Measured properties

By experiment, one obtains for ZnH6C2O6 (P21/c, 60 atoms per cell, 213 K, diffraction) a unit-cell volume of 570 Å³.
Measurements on RhBiS (pyrite-type derivative, P213, 12 atoms per cell, 298 K) yield a unit-cell volume of 231 Å³.